| crystal | space group | case | functional | remark | result | experiment |
|---|---|---|---|---|---|---|
| GaInAg<sub>2</sub>O<sub>4</sub> | Pnnm, no. 58 | - | DFT-PBEsol | - | Voigt–Reuss–Hill shear modulus 39.43 GPa; VRH Young's modulus 108.0 GPa; ν<sub>VRH</sub> 0.369; isotropic aggregate V<sub>P</sub> 5.109 km/s; S-wave velocity of the polycrystalline material 2.325 km/s | - |
| SnHgCu<sub>2</sub>Te<sub>2</sub>S<sub>2</sub> | Fmm2, no. 42 | - | r²SCAN with spin–orbit coupling | The undoped crystal's own electrons and holes change the coefficient by 10 μV/K or more up to 10²⁰ per cm³ at 300 K, up to 10²⁰ at 600 K and up to 10²¹ at 900 K, and the second set's often at heavier doping and lower temperature too. Those values, of which some even have their sign reversed, hang on the overlap, and on giving electrons and holes the same relaxation time. r2SCAN can close a real gap. HSE06 gives these bands a gap of 0.23 eV | thermoelectric power of the undoped crystal at 300 K 6 uV/K; thermoelectric power of the undoped crystal at 600 K -4 uV/K; thermoelectric power of the undoped crystal at 900 K -12 uV/K | - |
| glaserite-type V<sub>2</sub>ScK<sub>3</sub>O<sub>8</sub> | - | - | DFT-HSE06 | - | electronic dielectric constant 3.19; refractive index 1.79; birefringence 0.014; reflectivity below the band gap 0.080; electronic polarizability α<sub>e</sub> 21.5 Å³ per formula unit | - |
| MoRh<sub>2</sub>O<sub>6</sub> | P4<sub>2</sub>/mnm, no. 136 | - | HSE06 with spin–orbit coupling | - | intrinsic S<sub>aa</sub>(600 K) -323 uV/K; intrinsic S<sub>aa</sub>(900 K) -255 uV/K; thermoelectric power of the undoped crystal parallel to the c axis at 600 K -103 uV/K; thermoelectric power of the undoped crystal parallel to the c axis at 900 K -76 uV/K | - |
| CuP2 | P21/c | at 300 K | DFT-r2SCAN | - | κ<sub>lat</sub> (a axis) 3.1 W/m·K; b-direction phonon thermal conductivity k<sub>ph</sub> 2.8 W/m·K; phonon thermal conductivity parallel to c 3.0 W/m·K | thermal conductivity 4.66 W/(m K) (single crystal, in the basal plane, 300 K, less the electrons' part, steady-state comparative method) |
| amorphous As29Te56Se15 | - | - | r²SCAN with HSE06's shift | a learned potential made the glass | n (λ = 1550 nm) 4.266 | - |
| Pb<sub>2</sub>TlCs<sub>2</sub>F<sub>7</sub> | C2/m, no. 12 | - | DFT-HSE06 | - | calculated energy gap 4.1 eV | - |
| AgInSnS4 | Imma | - | DFT-HSE06 | - | calculated smallest direct gap 1.58 eV; calculated electronic band gap E<sub>g</sub> with SOC included 1.45 eV | - |
| AlCu<sub>2</sub>Se<sub>2</sub>S | Cc, no. 9 | - | DFT-r2SCAN | - | plasma frequency 2.41 eV; RMS Fermi velocity 2.86 ×10⁵ m/s; figure of merit ρ<sub>0λ</sub> 25.7 ×10⁻¹⁶ Ω m²; minimum unscreened plasma frequency 2.02 eV; maximum plasma frequency 2.85 eV; ρ<sub>0λ</sub> along the best axis 17.8 ×10⁻¹⁶ Ω m² | - |
| GaRh<sub>2</sub> | I4/mmm, no. 139 | - | DFT-r2SCAN | - | 4d orbital population per Rh atom (occupied states) 8.3; DOS-weighted average of E − E<sub>F</sub> over occupied Rh 4d states -2.52 eV; 4s orbital population per Ga atom (occupied states) 1.0; DOS-weighted average of E − E<sub>F</sub> over occupied Ga 4s states -7.67 eV; 4p orbital population per Ga atom (occupied states) 2.1; DOS-weighted average of E − E<sub>F</sub> over occupied Ga 4p states -4.34 eV | - |
| Co2PdRhO6 | R3 | - | r²SCAN+U and HSE06 | - | vibrational frequency with the highest IR intensity 610 cm⁻¹; intensity of the strongest infrared line 975 km/mol; total integrated IR intensity 3762 km/mol; max. polar LO freq. 638 cm⁻¹ | - |
| Rh<sub>6</sub>YLaB<sub>4</sub> | Pmmm, no. 47 | - | DFT-r2SCAN | - | 4d orbital population per Rh atom (occupied states) 8.2; DOS-weighted average of E − E<sub>F</sub> over occupied Rh 4d states -3.27 eV; 2p orbital population per B atom (occupied states) 2.4; DOS-weighted average of E − E<sub>F</sub> over occupied B 2p states -4.23 eV | - |
| ordered Hg<sub>0.5</sub>Zn<sub>0.5</sub>Te | Pmc2<sub>1</sub>, no. 26 | - | r²SCAN+rVV10 | - | distance to the convex hull 13 meV/atom; cohesive energy per atom 2.19 eV atom⁻¹; density ρ 6.93 g/cm^3; ΔH<sub>f</sub> (incl. SOC) -0.339 eV atom⁻¹ | - |
| B33 ZrNi | Cmcm | (001) surface, ending in ZrNi over ZrNi | DFT-r2SCAN | - | isotropic part of the surface stress tensor (positive for tension) 1.8 N/m | - |
| CuZnBa<sub>2</sub> | P4/mmm, no. 123 | at the lattice parameters of Ba<sub>2</sub>AuCu | DFT-r2SCAN | - | electron-phonon resistivity at 300 K 60 μΩ·cm | - |
| Zn<sub>2</sub>Pd<sub>3</sub>Y | P6<sub>3</sub>/mmc, no. 194 | - | DFT-r2SCAN | - | R(450 nm) 40 %; R(550 nm) 50 %; R(633 nm) 54 %; R(650 nm) 60 % | - |
| CeAgNa<sub>2</sub>Br<sub>8</sub> | P-1, no. 2 | - | r²SCAN+rVV10 | - | centroid of the occupied Br 4p PDOS (E<sub>VBM</sub> = 0) -1.82 eV | - |
| Ag<sub>2</sub>SrBaAs<sub>2</sub> | P-3m1, no. 164 | - | HSE06 with spin–orbit coupling | - | intrinsic S<sub>aa</sub>(300 K) -177 uV/K; intrinsic S<sub>aa</sub>(600 K) 114 uV/K; intrinsic S<sub>aa</sub>(900 K) 114 uV/K; thermoelectric power of the undoped crystal parallel to the c axis at 300 K -355 uV/K; thermoelectric power of the undoped crystal parallel to the c axis at 600 K 263 uV/K; thermoelectric power of the undoped crystal parallel to the c axis at 900 K 252 uV/K | - |
| Al<sub>3</sub>Au<sub>4</sub>Sc | R-3m, no. 166 | - | DFT-r2SCAN | - | bulk modulus K 118 GPa | - |
| Bi<sub>2</sub>AlTi<sub>4</sub> | I4/mcm, no. 140 | - | DFT-r2SCAN | - | average net Bader charge per Ti atom 0.97 e; average net Bader charge per Al atom -1.32 e; average net Bader charge per Bi atom -1.28 e | - |
| InBiSb<sub>2</sub>Te<sub>6</sub> | Pm, no. 6 | nanosheet, 2 ML | SevenNet-0+D3(BJ) (machine-learned potential) | - | cleavage energy 0.4 J/m^2 | - |
| CsMnCl3 | R-3m | - | r²SCAN+U+rVV10 | - | m<sub>n</sub>* parallel to the (001) plane 6.2 mₑ | - |
| Sr<sub>3</sub>RhC<sub>3</sub>N<sub>3</sub> | P6<sub>3</sub>/m, no. 176 | - | phonons at Γ and the response to a field (r²SCAN) | - | ε<sub>s</sub> (AMSET input) 11.8; effective POP energy 34 meV | - |
| C<sub>9</sub>H<sub>7</sub>FO | P-1, no. 2 | - | r²SCAN+rVV10 | - | distance to the convex hull 209 meV/atom; cohesive energy per atom 5.21 eV atom⁻¹; density ρ 1.49 g/cm^3 | - |